Formula & Symmetry & System & Theory & Remark & Result & experimental value \\
\hline
orthorhombic ordered Cd0.5Zn0.5S & Pna2_1, #33 & S_Zn center & r2SCAN with HSE06 band edges & - & zero-phonon line (ZPL) for hole capture at q = -1 1.91 eV; structural relaxation energy after a defect of charge -1 captures a hole 0.95 eV; mean energy of the phonons coupled to hole capture by a centre of charge -1 20 meV; lower-bound estimate of the Huang–Rhys parameter S for hole trapping in charge state -1 48.4; classical activation energy for non-radiative capture of a hole by the defect with charge -1 0.24 eV; luminescence peak if a centre of charge -1 captures a hole radiatively 0.96 eV & - \\
tetragonal AgLaRhSn2 & P4/nmm, #129 & - & r2SCAN & - & real part of the dielectric function at 633 nm -1.4; imaginary part of the dielectric function at 633 nm 12 & - \\
orthorhombic GeNb8 & Fmmm, #69 & - & r2SCAN & - & shear elastic modulus 45.7 GPa; E-modulus 126 GPa; Poisson's ratio 0.38; calculated density 8.51 g/cm³; B 176 GPa; elastic anisotropy (universal index) 0.29 & - \\
Ge-III & - & - & r2SCAN + SOC & The undoped crystal's own electrons and holes change the coefficient by 10 μV/K or more up to 10¹⁸ per cm³ at 600 K and up to 10¹⁹ at 900 K, and the second set's often at heavier doping and lower temperature too. Those values hang on the gap, and on giving electrons and holes the same relaxation time. r2SCAN usually makes a gap too narrow. HSE06 gives these bands a gap of 0.93 eV & thermoelectric power of the undoped crystal at 600 K with density-of-states scattering -567 uV/K; thermoelectric power of the undoped crystal at 900 K with density-of-states scattering -375 uV/K & - \\
hexagonal C2InV4Zn & P-6m2, #187 & - & r2SCAN & - & average interband dielectric loss factor ε″ over the 800–2500 nm band 37 & - \\
orthorhombic FeGa12Mn & Amm2, #38 & Si_Ga center (next to 1 Fe and 10 Ga), 1 in 24 & PBEsol & doubtful: the cells may differ in a second way, such as a distortion that only some of them made, so their differences needn't come from the stated change & energy of substitution 0.4 eV & - \\
tetragonal ordered PbSe0.5S0.5 & P4/mmm, #123 & 1 + 1 superlattice & PET-MAD-S 1.6 (machine-learned potential) & - & average volume per atom 28 A^3/atom & - \\
Pb5Ge3O11 & P3 & - & HSE06, corrected for spin-orbit coupling & - & E_form -1.3 eV per atom & - \\
tetragonal rutile O2Sn & - & O_i center, in the growth that favours it most & r2SCAN with HSE06 band edges & - & formation energy (charge +2, Fermi level at VBM) 2.72 eV; formation energy (charge +1, Fermi level at VBM) 2.95 eV; formation energy (charge 0, Fermi level at VBM) 3.73 eV; formation energy (charge -1, Fermi level at VBM) 6.97 eV; formation energy (charge -2, Fermi level at VBM) 10.19 eV & - \\
monoclinic Ge2PdPt7Si4Sn2Zr8 & Cm, #8 & - & r2SCAN & - & CBM effective mass 0.99 m_0 & - \\
SmTe2 & P4/nmm & holes & r2SCAN + SOC & The undoped crystal's own electrons and holes change the coefficient by 10 μV/K or more up to 10²⁰ per cm³ at 300 K, up to 10²¹ at 600 K and up to 10²¹ at 900 K, and the second set's often at heavier doping and lower temperature too. Those values hang on the overlap, and on giving electrons and holes the same relaxation time. r2SCAN can close a real gap & Seebeck coefficient S at T = 300 K and doping concentration 1e+18 cm⁻³ 1 uV/K; Seebeck coefficient S at T = 300 K and doping concentration 1e+19 cm⁻³ 1 uV/K; Seebeck coefficient S at T = 300 K and doping concentration 1e+20 cm⁻³ 1 uV/K; Seebeck coefficient S at T = 300 K and doping concentration 1e+21 cm⁻³ 1 uV/K & - \\
cubic P2SeSr4 & Fd-3m, #227 & - & HSE06 & - & theoretical lowest direct bandgap 1.83 eV; theoretical band gap including spin-orbit coupling 1.82 eV & - \\
MgAgAs-type HfNiSn & - & - & r2SCAN & - & average volume per atom 19 A^3/atom & volume 18.76 Å³/atom (diffraction) \\
monoclinic O6SrV2 & C2/m, #12 & Si_V center & r2SCAN with HSE06 band edges & The perfect crystal gains by a distortion that a defect or a carrier set off in another calculation, so it is probably unstable at 0 K, and these numbers are for the undistorted form & E_c − ε(+1/+2) 3.32 eV; ε(−1/+1) − E_v 1.66 eV; E_c − ε(−1/+1) 2.33 eV & - \\
CoBe5 & F-43m & - & r2SCAN & - & magnetization 0.033 T; spin polarization ratio at the Fermi level -19 % & - \\
rhombohedral Bi2Pb3Se4Te2 & R-3m, #166 & - & r2SCAN+rVV10 & - & distance to the convex hull 0.0 meV atom⁻¹; cohesive energy per atom 3.27 eV per atom; calculated density 7.89 g/cm³; formation energy with SOC -0.426 eV per atom & - \\
La4CoCl5 & C2/m & - & r2SCAN+rVV10 & - & Pugh's ratio B/G 1.84; v_l 3.29 km s⁻¹; S-wave velocity V_S 1.85 km s⁻¹; average sound velocity 2.06 km s⁻¹; θ_D 208 K; minimum lattice thermal conductivity κ_min 0.45 W m-1 K-1 & - \\
orthorhombic ordered Ga0.4Al0.6N & Imm2, #44 & at 5 GPa & PBEsol & - & minimum optical phonon frequency ω_min at the Γ point (imaginary modes negative) 130.8 cm^-1; direction-averaged lattice contribution to the thermal conductivity at 300 K 108.4 W m-1 K-1; average κ_L at 300 K (isotopically pure) 114.5 W m-1 K-1 & - \\
cubic ClTl(001) surface & Fm-3m, #225 & 15.8 Å film & HSE06 & - & theoretical minimum direct band gap 3.498 eV & bulk ClTl (Pm-3m): smallest direct gap 3.42 eV \\
trigonal Bi2Ca2Se5 & P-3m1, #164 & - & r2SCAN+rVV10 shifted to the HSE06 gap & - & RI (long-wavelength limit) 3.10; high-frequency dielectric constant 9.60; real refractive index (589 nm) 3.73; Δn(λ → ∞) 0.152; birefringence Δn at 589 nm 0.388; threshold energy for direct absorption of 1 per micrometer 1.93 eV & - \\
orthorhombic OP3Sr3Ta & Pnma, #62 & - & r2SCAN+rVV10 & - & energy separation ΔE to the next valence band 0.00 eV & - \\
CuHg2GaS4 & I-4 & - & r2SCANh & - & net spin moment 0.0 μ_B/atom & - \\
CaVF4 & C2/c & - & r2SCAN+U & - & vibrational contribution to the free energy at 50 K 49 meV atom⁻¹; vibrational contribution to the free energy at 100 K 48 meV atom⁻¹; vibrational contribution to the free energy at 200 K 37 meV atom⁻¹; vibrational contribution to the free energy at 298 K 17 meV atom⁻¹; vibrational contribution to the free energy at 600 K -84 meV atom⁻¹; vibrational contribution to the free energy at 1000 K -275 meV atom⁻¹ & - \\
orthorhombic MgP2Si & Pna2_1, #33 & V_P center, site 4a at 0.1 0.15 0.4, in the growth that favours it most & r2SCAN with HSE06 band edges & further charges may be stable & defect formation energy E^f for a mid-gap Fermi level 2.83 eV & - \\